Computed values

| Compound | Symmetry | System | Method | Theoretical band gap [eV] | lab value |
|---|---|---|---|---|---|
| PbCu₂O₂ | C2/c | structure from r2SCAN relaxation | r2SCAN0 | 2.48 | band gap 1.7 eV (powder, optical measurement) |